Simulation summary

Task: estimate the r²SCAN+rVV10 result for an YIr2(111)/MgF2(101) junction.
Answer: shortest interatomic distance across the interface 2.25 Å

Task: estimate the r²SCAN+U result for triclinic Li2TlMnCl8 (P-1, no. 2).
Answer: energy above the convex hull 35 meV atom⁻¹, density ρ 3.27 g/cm3 and ΔH_f (incl. SOC) -1.353 eV atom⁻¹

Task: estimate the EV93 result for tetragonal boron monophosphide (BP) (P42/mnm, no. 136).
Answer: calculated E_g^dir 1.477 eV
As measured, BP (F-43m) has a smallest direct gap of 4.25 eV (film, photo- and electroreflectance).

Task: estimate the r2SCAN result for Sc2MgSiC (P4/mmm).
Answer: interband ε_2 at 0.5 eV 11, interband ε_2 at 0.75 eV 12, interband ε_2 at 1 eV 18, interband ε_2 at 1.25 eV 18, interband ε_2 at 1.5 eV 17 and interband ε_2 at 2 eV 17